Calculated properties

1. intermetallic Fe7Re6 (#166): PBEsol+DMFT Sommerfeld coefficient γ 69.99 mJ/(mol K²)
2. intermetallic Ti3VFe4 (#123), (110)-oriented surface, 4.1 Å thick film: PBEsol+DMFT (remark: doubtful: the k-mesh, or the interpolation on it, may be too coarse) Sommerfeld coefficient γ 21.936 mJ/(mol K²)
3. MnGe (manganese germanide) (#198), ε_biax = -1% in the (111) plane: PBEsol+DMFT Sommerfeld coefficient γ 19.032 mJ/(mol K²) [lab value: unstrained MnGe (P213): Sommerfeld coefficient = 16 mJ/(mol K²)]
4. intermetallic ZrRuFeAl (#216): PBEsol+DMFT Sommerfeld coefficient γ 19.764 mJ/(mol K²)
5. intermetallic CoCu (#194): PBEsol+DMFT Sommerfeld coefficient γ 34.10 mJ/(mol K²)
6. intermetallic Co7Ir (#187): PBEsol+DMFT Sommerfeld coefficient γ 100.48 mJ/(mol K²)
7. intermetallic W2CoAl3 (#166), ε_biax = -3% in the (0001) plane: PBEsol+DMFT Sommerfeld coefficient γ 3.282 mJ/(mol K²)
8. V4As2CN (#164), keeping the V4Au2CN lattice: PBEsol+DMFT Sommerfeld coefficient γ 28.504 mJ/(mol K²)